Simulation summary

Within r2SCAN, Ba2GaTaO6 (space group Fm-3m, No. 225) is found to have a mean linear thermal expansivity at room temperature of 8.599 ppm/K, a Grüneisen parameter at room temperature of 1.742, a C_p at room temperature of 205.4 J/(mol K) and an entropy S at T = 298.15 K of 221.0 J/(mol K). CdP2 (space group I4122) was studied in PBEsol, where its mean linear thermal expansivity at room temperature equals 7.534 ppm/K, its Grüneisen parameter at room temperature equals 0.713, its C_p at room temperature equals 66.36 J/(mol K) and its entropy S at T = 298.15 K equals 90.54 J/(mol K). In the lab, CdP2 (P43212) shows a heat capacity of 68.19 J/(mol K) (300 K). Within PBEsol, Ru3Pt (space group Pm-3m) is found to have a mean linear thermal expansivity at room temperature of 7.339 ppm/K, a Grüneisen parameter at room temperature of 2.509, a C_p at room temperature of 98.76 J/(mol K) and an entropy S at T = 298.15 K of 127.80 J/(mol K). B1 GaN was studied in PET-OMAD-S (machine-learned potential), where its mean linear thermal expansivity at room temperature equals 12.08 ppm/K, its Grüneisen parameter at room temperature equals 2.480, its C_p at room temperature equals 40.94 J/(mol K) and its entropy S at T = 298.15 K equals 38.82 J/(mol K). Experiment gives GaN (P63mc) a linear thermal expansion coefficient of 5.6 10⁻⁶/K, a heat capacity of 35.16 J/(mol K) (300 K, handbook value) and a standard entropy of 36.4 J/(mol K) (at 298 K, by low-temperature heat-capacity calorimetry).